Calculated properties

Within SG4, Sc2GeO5 (space group C2/c, No. 15) (+1% uniaxial strain along [010]) is found to have a V/N of 13 Å³ per atom. In the lab, unstrained Sc2GeO5 (C2/c) shows a volume of 12.69 Å³/atom (diffraction). MgMn2Ga2 (space group P4/mbm, No. 127) was studied in DFT (r2SCAN), where its interband ε_2 at 3 eV equals 10 and its interband ε_2 at 5 eV equals 12. Within DFT (r2SCAN), the (11-20) surface of Ba2Mg12Sn7 (space group P-3) (ending in Mg over Sn, from the bulk band edges) is found to have a VBM depth below vacuum of 3.5 eV. MgHfZn3 (space group Cmcm) was studied in DFT (r2SCAN), where its maximum ρλ over the transport axes equals 27.1 ×10⁻¹⁶ Ω m². Sr4AgAu3 (space group Pmm2, No. 25) was studied in DFT (r2SCAN), where its interband ε_2 at 3 eV equals 5.6 and its interband ε_2 at 5 eV equals 4.2. Within HSEsol, zeta-Fe2N-type V2C is found to have a θ_D of 741 K. Measurements on V2C (phase not stated) find a Debye temperature of 490 K (calorimetric, low-temperature specific heat). SiB3(010) grown on ZnSb(010) was studied in r2SCAN+rVV10, where its work of separation W_sep equals 1.39 J m⁻², its minimum distance across the interface d_min equals 2.23 angstrom and its interfacial dipole shift equals 0.22 eV. SrTa2O6 (space group Pnma) was studied in hybrid DFT (HSE06), where its theoretical E_gap equals 4.9 eV. In the lab, it shows a band gap of 4.4 eV (orthorhombic). Within DFT (r2SCAN), Dy3NiAlS7 (space group P63, No. 173) (at 600 K) is found to have an upper cut-off frequency enclosing 50% of the integrated spectral thermal conductivity κ(ω) of 36 cm-1 and an upper cut-off frequency enclosing 90% of the integrated spectral thermal conductivity κ(ω) of 83 cm-1. Within DFT (r2SCAN), Ca2Ir12Si7 (space group P-6, No. 174) is found to have a R(450 nm) of 48 %, a R(550 nm) of 51 %, a R(633 nm) of 51 % and a R(650 nm) of 52 %. Within DFT (r2SCAN), Sr7Sn(BO3)6 (space group R-3, No. 148) is found to have a Fröhlich coupling constant α for electrons of 3.56, a conduction-band polaron binding energy of 180 meV, an e⁻ polaron eff. mass of 1.4 mₑ and a mean polar LO phonon energy of 48 meV. Within DFT (r2SCAN), trigonal AgC2N3 (space group P3121, No. 152) (+3% uniaxial strain along [1-100]) (remark: doubtful: two programs disagree under PBEsol) is found to have a length of lattice vector a of 3.599 angstrom and a length of lattice vector c of 23.75 angstrom. In the lab, unstrained AgC2N3 (P3121) shows a = 3.601, c = 22.868 Å (single crystal, X-ray diffraction). A two-dimensional (2D) nanosheet of BiSeBr (space group P3m1, No. 156) (4 layers) was studied in DFT (LDA), where its energy of cleavage equals 0.2 J m⁻². Within DFT-PBEsol, FeRhPt4 (space group Amm2) (on the lattice of FeRhNi4) is found to have a N(E) within ~0.2 eV of E_F of 1.019 states/eV per atom, a spin polarization near the Fermi level of 26.62 % and a largest single-site spin moment (m_max) of 2.468 μ_B. TlBaTeBr (space group R-3m, No. 166) was studied in r2SCAN+rVV10, where its V/N equals 40 Å³ per atom. Within hybrid DFT (HSE06), Ag3Mg2SbO6 (space group P3112, No. 151) is found to have an optical permittivity ε_opt of 4.51, an index of refraction of 2.12, a double refraction of 0.040, a normal-incidence reflectivity from ε_∞ of 0.130 and an electronic contribution to the polarizability of 20.0 Å³ per formula unit.